{"compound": "SrNi2Rh", "space_group": "Pmmn", "method": "r2SCAN", "energy above the ground-state hull [meV per atom]": 54, "cohesive energy [eV per atom]": 4.21, "electronic density of states at the Fermi level N(EF) [per eV per atom]": 0.98, "Sommerfeld parameter γ from the bare DOS at EF [mJ/(mol K²)]": 9.28, "crystal density [g/cm³]": 6.53}
{"compound": "Sc2RuAl", "space_group": "Fm-3m", "method": "r2SCAN", "energy above the ground-state hull [meV per atom]": 64, "cohesive energy [eV per atom]": 5.04, "electronic density of states at the Fermi level N(EF) [per eV per atom]": 0.54, "Sommerfeld parameter γ from the bare DOS at EF [mJ/(mol K²)]": 5.04, "crystal density [g/cm³]": 5.11}
{"compound": "HfGe", "space_group": "Pnma", "method": "r2SCAN", "energy above the ground-state hull [meV per atom]": 2, "cohesive energy [eV per atom]": 5.81, "electronic density of states at the Fermi level N(EF) [per eV per atom]": 0.17, "Sommerfeld parameter γ from the bare DOS at EF [mJ/(mol K²)]": 0.80, "crystal density [g/cm³]": 11.49, "energy of formation including the spin-orbit interaction [eV per atom]": -0.694}
{"compound": "Ba4CaLa3Te8", "space_group": "R-3m", "method": "r2SCAN+rVV10", "energy above the ground-state hull [meV per atom]": 31, "cohesive energy [eV per atom]": 4.70, "electronic density of states at the Fermi level N(EF) [per eV per atom]": 0.42, "Sommerfeld parameter γ from the bare DOS at EF [mJ/(mol K²)]": 16.0, "crystal density [g/cm³]": 5.61, "energy of formation including the spin-orbit interaction [eV per atom]": -1.952}
{"compound": "Ta2AuAl", "space_group": "I4/mmm", "method": "r2SCAN", "energy above the ground-state hull [meV per atom]": 37, "cohesive energy [eV per atom]": 5.99, "electronic density of states at the Fermi level N(EF) [per eV per atom]": 0.46, "Sommerfeld parameter γ from the bare DOS at EF [mJ/(mol K²)]": 4.32, "crystal density [g/cm³]": 14.51, "energy of formation including the spin-orbit interaction [eV per atom]": -0.285}
{"compound": "BaAg2In10", "space_group": "Fmmm", "method": "r2SCAN", "energy above the ground-state hull [meV per atom]": 55, "cohesive energy [eV per atom]": 2.62, "electronic density of states at the Fermi level N(EF) [per eV per atom]": 0.38, "Sommerfeld parameter γ from the bare DOS at EF [mJ/(mol K²)]": 11.7, "crystal density [g/cm³]": 7.33}
{"compound": "ScGa2Si", "space_group": "P4/mmm", "method": "r2SCAN", "energy above the ground-state hull [meV per atom]": 109, "cohesive energy [eV per atom]": 3.97, "electronic density of states at the Fermi level N(EF) [per eV per atom]": 0.34, "Sommerfeld parameter γ from the bare DOS at EF [mJ/(mol K²)]": 3.16, "crystal density [g/cm³]": 5.31}
{"compound": "Y4Pd3Al", "space_group": "Pmm2", "method": "r2SCAN", "energy above the ground-state hull [meV per atom]": 25, "cohesive energy [eV per atom]": 4.84, "electronic density of states at the Fermi level N(EF) [per eV per atom]": 0.64, "Sommerfeld parameter γ from the bare DOS at EF [mJ/(mol K²)]": 12.16, "crystal density [g/cm³]": 6.33}
{"compound": "Ca12AuZn6", "space_group": "Im-3", "method": "r2SCAN", "energy above the ground-state hull [meV per atom]": 72, "cohesive energy [eV per atom]": 2.15, "electronic density of states at the Fermi level N(EF) [per eV per atom]": 0.73, "Sommerfeld parameter γ from the bare DOS at EF [mJ/(mol K²)]": 32.5, "crystal density [g/cm³]": 3.17, "energy of formation including the spin-orbit interaction [eV per atom]": -0.195}
{"compound": "V6CrCo", "space_group": "Cmmm", "method": "r2SCAN", "energy above the ground-state hull [meV per atom]": 36, "cohesive energy [eV per atom]": 4.57, "electronic density of states at the Fermi level N(EF) [per eV per atom]": 0.80, "Sommerfeld parameter γ from the bare DOS at EF [mJ/(mol K²)]": 15.20, "crystal density [g/cm³]": 6.95}
{"compound": "ZrNbSn", "space_group": "I4/mmm", "method": "r2SCAN", "energy above the ground-state hull [meV per atom]": 0.0, "cohesive energy [eV per atom]": 5.59, "electronic density of states at the Fermi level N(EF) [per eV per atom]": 0.50, "Sommerfeld parameter γ from the bare DOS at EF [mJ/(mol K²)]": 3.54, "crystal density [g/cm³]": 7.89, "energy of formation including the spin-orbit interaction [eV per atom]": -0.469}
{"compound": "Cu3Mn3Te2O16", "space_group": "Cm", "method": "r2SCAN+U", "energy above the ground-state hull [meV per atom]": 116, "electronic density of states at the Fermi level N(EF) [per eV per atom]": 0.13, "Sommerfeld parameter γ from the bare DOS at EF [mJ/(mol K²)]": 7.4, "crystal density [g/cm³]": 5.39, "energy of formation including the spin-orbit interaction [eV per atom]": -1.154}
{"compound": "BaCo2AsP", "space_group": "I4mm", "method": "r2SCAN", "energy above the ground-state hull [meV per atom]": 49, "cohesive energy [eV per atom]": 4.29, "electronic density of states at the Fermi level N(EF) [per eV per atom]": 0.50, "Sommerfeld parameter γ from the bare DOS at EF [mJ/(mol K²)]": 5.90, "crystal density [g/cm³]": 6.40}
{"compound": "La5Sn2Bi", "space_group": "I4/mcm", "method": "r2SCAN", "energy above the ground-state hull [meV per atom]": 24, "cohesive energy [eV per atom]": 4.43, "electronic density of states at the Fermi level N(EF) [per eV per atom]": 0.63, "Sommerfeld parameter γ from the bare DOS at EF [mJ/(mol K²)]": 11.92, "crystal density [g/cm³]": 6.92, "energy of formation including the spin-orbit interaction [eV per atom]": -0.863}
{"compound": "La2Ag15In2", "space_group": "R-3m", "method": "r2SCAN", "energy above the ground-state hull [meV per atom]": 53, "cohesive energy [eV per atom]": 3.06, "electronic density of states at the Fermi level N(EF) [per eV per atom]": 0.52, "Sommerfeld parameter γ from the bare DOS at EF [mJ/(mol K²)]": 23.4, "crystal density [g/cm³]": 9.16}
{"compound": "TlNi2Se2", "space_group": "I4/mmm", "method": "r2SCAN", "energy above the ground-state hull [meV per atom]": 39, "cohesive energy [eV per atom]": 3.60, "electronic density of states at the Fermi level N(EF) [per eV per atom]": 0.51, "Sommerfeld parameter γ from the bare DOS at EF [mJ/(mol K²)]": 5.95, "crystal density [g/cm³]": 7.88, "energy of formation including the spin-orbit interaction [eV per atom]": -0.286, "expt.": "Sommerfeld coefficient 40 mJ/(mol K²) (roughly, from the heat capacity, on a single crystal)"}
{"compound": "Cs3Ag2PbF9", "space_group": "P-3m1", "method": "r2SCAN", "energy above the ground-state hull [meV per atom]": 16, "cohesive energy [eV per atom]": 3.52, "electronic density of states at the Fermi level N(EF) [per eV per atom]": 0.27, "Sommerfeld parameter γ from the bare DOS at EF [mJ/(mol K²)]": 9.8, "crystal density [g/cm³]": 5.85, "energy of formation including the spin-orbit interaction [eV per atom]": -2.262}
{"compound": "Ti6FeSb2", "space_group": "P-62m", "method": "r2SCAN", "energy above the ground-state hull [meV per atom]": 42, "cohesive energy [eV per atom]": 4.60, "electronic density of states at the Fermi level N(EF) [per eV per atom]": 0.84, "Sommerfeld parameter γ from the bare DOS at EF [mJ/(mol K²)]": 17.91, "crystal density [g/cm³]": 6.22, "energy of formation including the spin-orbit interaction [eV per atom]": -0.389}
{"compound": "Ti2MnCu", "space_group": "Fm-3m", "method": "r2SCAN", "energy above the ground-state hull [meV per atom]": 73, "cohesive energy [eV per atom]": 4.19, "electronic density of states at the Fermi level N(EF) [per eV per atom]": 0.88, "Sommerfeld parameter γ from the bare DOS at EF [mJ/(mol K²)]": 8.28, "crystal density [g/cm³]": 6.57}
{"compound": "Sr2PtGe3", "space_group": "Fmmm", "method": "r2SCAN", "energy above the ground-state hull [meV per atom]": 0.0, "cohesive energy [eV per atom]": 4.31, "electronic density of states at the Fermi level N(EF) [per eV per atom]": 0.33, "Sommerfeld parameter γ from the bare DOS at EF [mJ/(mol K²)]": 4.68, "crystal density [g/cm³]": 6.64, "energy of formation including the spin-orbit interaction [eV per atom]": -0.817}
{"compound": "Fe2Pt3Al", "space_group": "Cmmm", "method": "r2SCAN", "energy above the ground-state hull [meV per atom]": 15, "cohesive energy [eV per atom]": 5.58, "electronic density of states at the Fermi level N(EF) [per eV per atom]": 0.41, "Sommerfeld parameter γ from the bare DOS at EF [mJ/(mol K²)]": 5.82, "crystal density [g/cm³]": 14.26, "energy of formation including the spin-orbit interaction [eV per atom]": -0.561}
{"compound": "Li5MnI8", "space_group": "Cmmm", "method": "r2SCAN+U+rVV10", "energy above the ground-state hull [meV per atom]": 36, "electronic density of states at the Fermi level N(EF) [per eV per atom]": 0.28, "Sommerfeld parameter γ from the bare DOS at EF [mJ/(mol K²)]": 9.4, "crystal density [g/cm³]": 4.46, "energy of formation including the spin-orbit interaction [eV per atom]": -1.111}
{"compound": "GaSn2Sb", "space_group": "I-42d", "method": "r2SCAN+rVV10", "energy above the ground-state hull [meV per atom]": 82, "cohesive energy [eV per atom]": 3.21, "electronic density of states at the Fermi level N(EF) [per eV per atom]": 0.007, "Sommerfeld parameter γ from the bare DOS at EF [mJ/(mol K²)]": 0.068, "crystal density [g/cm³]": 5.59, "energy of formation including the spin-orbit interaction [eV per atom]": -0.021}
{"compound": "Sr2FeGeN", "space_group": "P21/m", "method": "r2SCAN", "energy above the ground-state hull [meV per atom]": 73, "cohesive energy [eV per atom]": 3.98, "electronic density of states at the Fermi level N(EF) [per eV per atom]": 0.17, "Sommerfeld parameter γ from the bare DOS at EF [mJ/(mol K²)]": 2.05, "crystal density [g/cm³]": 4.58}
{"compound": "Y5Ge2Bi2", "space_group": "Cmce", "method": "r2SCAN+rVV10", "energy above the ground-state hull [meV per atom]": 5, "cohesive energy [eV per atom]": 4.93, "electronic density of states at the Fermi level N(EF) [per eV per atom]": 0.67, "Sommerfeld parameter γ from the bare DOS at EF [mJ/(mol K²)]": 14.31, "crystal density [g/cm³]": 6.88, "energy of formation including the spin-orbit interaction [eV per atom]": -1.038}
{"compound": "MgCrRh2", "space_group": "P4/mmm", "method": "r2SCAN", "energy above the ground-state hull [meV per atom]": 3, "cohesive energy [eV per atom]": 4.35, "electronic density of states at the Fermi level N(EF) [per eV per atom]": 0.57, "Sommerfeld parameter γ from the bare DOS at EF [mJ/(mol K²)]": 5.40, "crystal density [g/cm³]": 8.25}
{"compound": "Ca5Ga4", "space_group": "C2/m", "method": "r2SCAN", "energy above the ground-state hull [meV per atom]": 33, "cohesive energy [eV per atom]": 2.89, "electronic density of states at the Fermi level N(EF) [per eV per atom]": 0.58, "Sommerfeld parameter γ from the bare DOS at EF [mJ/(mol K²)]": 12.24, "crystal density [g/cm³]": 3.24}
{"compound": "YGaAl2", "space_group": "Cmcm", "method": "r2SCAN", "energy above the ground-state hull [meV per atom]": 129, "cohesive energy [eV per atom]": 3.93, "electronic density of states at the Fermi level N(EF) [per eV per atom]": 0.61, "Sommerfeld parameter γ from the bare DOS at EF [mJ/(mol K²)]": 5.76, "crystal density [g/cm³]": 4.30}
{"compound": "FeIrSi", "space_group": "Pnma", "method": "r2SCAN", "energy above the ground-state hull [meV per atom]": 101, "cohesive energy [eV per atom]": 5.89, "electronic density of states at the Fermi level N(EF) [per eV per atom]": 0.57, "Sommerfeld parameter γ from the bare DOS at EF [mJ/(mol K²)]": 4.05, "crystal density [g/cm³]": 12.07, "energy of formation including the spin-orbit interaction [eV per atom]": -0.396}
{"compound": "LaCoAl", "space_group": "P21/c", "method": "r2SCAN", "energy above the ground-state hull [meV per atom]": 64, "cohesive energy [eV per atom]": 4.39, "electronic density of states at the Fermi level N(EF) [per eV per atom]": 0.59, "Sommerfeld parameter γ from the bare DOS at EF [mJ/(mol K²)]": 4.20, "crystal density [g/cm³]": 5.91}
{"compound": "Y3Pt2Zn9", "space_group": "Immm", "method": "r2SCAN", "energy above the ground-state hull [meV per atom]": 39, "cohesive energy [eV per atom]": 3.22, "electronic density of states at the Fermi level N(EF) [per eV per atom]": 0.41, "Sommerfeld parameter γ from the bare DOS at EF [mJ/(mol K²)]": 13.4, "crystal density [g/cm³]": 8.52, "energy of formation including the spin-orbit interaction [eV per atom]": -0.575}
{"compound": "TlMgFe2Cl8", "space_group": "P-1", "method": "r2SCAN+U+rVV10", "energy above the ground-state hull [meV per atom]": 81, "electronic density of states at the Fermi level N(EF) [per eV per atom]": 0.75, "Sommerfeld parameter γ from the bare DOS at EF [mJ/(mol K²)]": 21.2, "crystal density [g/cm³]": 3.51, "energy of formation including the spin-orbit interaction [eV per atom]": -1.305}